Computed values

Q: What does DFT-r2SCAN give for hexagonal Sc3Ni2CuZn3 [P-62m]?
A: The bulk modulus is 108 GPa.

Task: estimate the DFT-r2SCAN result for rocksalt GaP (remark: doubtful; without LO-TO splitting).
Answer: highest Γ-point phonon frequency 135 cm⁻¹
Experiment gives GaP (zincblende, F-43m) a highest zone-centre phonon of 365 cm⁻¹ (quoted experimental phonon frequency).

Q: What does DFT-r2SCAN give for tetragonal Be2ZrGeN4 [I-42m]?
A: The bulk modulus is 175 GPa.

Q: What does DFT-HSE06 give for monoclinic Ca3UO6 [P21/c]?
A: The calculated direct band gap is 4.11 eV, the calculated band gap in the presence of spin-orbit coupling is 3.79 eV and the calculated direct band gap with SOC is 3.83 eV.

Task: estimate the r2SCAN with HSE06 band edges result for V vacancy in LaVO4 [P21/c] (in the growth that favours it most).
Answer: midgap formation energy 4.58 eV

Task: estimate the PET-OMat-S (machine-learned potential) result for tetragonal TaNi3Al2 [P4/mmm].
Answer: elastic tensor component C44 117.9 GPa, VRH Poisson's ratio 0.331, polycrystalline P-wave velocity 5.408 km s⁻¹, aggregate shear-wave velocity VS 2.719 km s⁻¹ and Debye characteristic temperature from elastic data 388.6 K

Q: What does r2SCAN+rVV10 give for C4H5O3F3 [P-1]?
A: The conduction-band effective mass is 13.00 m_e.

Task: estimate the PBEsol, with HSE06's band energies result for monoclinic MgP4 [P21/c].
Answer: acoustic phonon contribution to electron resistivity (to the nearest 5%) 10 %, electron momentum scattering time 35 fs, mobility of electrons along the most favourable axis, calculated with full matrix elements 200 cm² V⁻¹ s⁻¹, magnitude of the Seebeck coefficient at an electron concentration of 10¹⁸ cm⁻³ in that model 420 uV/K, conduction-band density-of-states mass from the HSE06 band structure 0.81 m_e and acoustic scattering fraction of the p-type resistivity ρac/ρ (nearest 5%) 0.00 %

Q: What does DFT-r2SCAN give for Ca2PdAuN [P4/mmm]?
A: The bulk modulus is 81 GPa.

Task: estimate the r2SCAN+rVV10 result for orthorhombic CsTl3Bi2 [Cmmm].
Answer: calculated density 8.67 g/cc, cohesive energy (E_coh) 2.20 eV/atom and DOS at the Fermi level 0.515 per eV per atom

Task: estimate the DFT-r2SCAN result for monoclinic Ca2MgMnSe4 [P2/m].
Answer: mean phonon frequency ⟨ω⟩ for Ca atoms 180 cm⁻¹, mean phonon frequency ⟨ω⟩ for Mg atoms 189 cm⁻¹, mean phonon frequency ⟨ω⟩ for Mn atoms 117 cm⁻¹ and mean phonon frequency ⟨ω⟩ for Se atoms 130 cm⁻¹

Q: What does Boltzmann equation in PET-MAD, on a structure that the potential relaxed and DFT didn't give for tetragonal ordered K0.5Na0.5LaZn2As2O [P4mm] (temperature: 300)?
A: The mean phonon thermal conductivity κph at room temperature from the Peierls-Boltzmann equation with a learned interatomic potential is 2.68 W/mK, the phonon thermal conductivity in the direction of highest conductivity at room temperature from Boltzmann transport calculations with an ML potential is 3.75 W/mK, the smallest eigenvalue of κ_lat (ML potential, phonon BTE, T = 300 K) is 0.56 W/mK, the anisotropy factor κ_lat(max)/κ_lat(min) at room temperature from the BTE with MLIP force constants is 6.71, the average lattice thermal conductivity without isotope scattering at room temperature from the Boltzmann transport equation with a machine-learned interatomic potential is 2.70 W/mK and the mode-averaged relative phonon linewidth ⟨Γ/ω⟩ (MLFF + BTE, 300 K) is 2.38 %.

Q: What does DFT-r2SCAN give for alpha-UO3 (10-10) [P-3m1]?
A: The surface energy per unit area is 0.42 J/m2.

Q: What does DFT-r2SCAN give for hexagonal EuCdPb [P63mc]?
A: The net magnetization is 2.34 μB per atom.

Q: What does r2SCAN+rVV10 give for orthorhombic Li2TlPuCl8 [Cmmm]?
A: The electron DOS effective mass is 0.47 m_e, the conduction-band effective DOS at room temperature is 8.1e+18 cm^-3, the separation between the lowest conduction band and the next one of the same spin is 0.89 eV, the exchange splitting between the conduction band minima of the two spin channels is 0.07 eV, the effective hole mass for density of states calculations is 21 m_e and the 300 K effective density of valence-band states NV is 2.5e+21 cm^-3.

Q: What does DFT-r2SCAN give for orthorhombic LaZn2Ga4 [Cmmm] (remark: metallic, and in good metals electrons carry most of the heat)?
A: The bulk/shear modulus ratio is 2.59, the vl is 4.04 km s⁻¹, the transverse elastic wave velocity vt is 2.04 km s⁻¹, the Debye sound velocity vD is 2.28 km s⁻¹, the Debye temperature TD is 254 K and the minimum lattice thermal conductivity κ_min is 0.63 W/mK.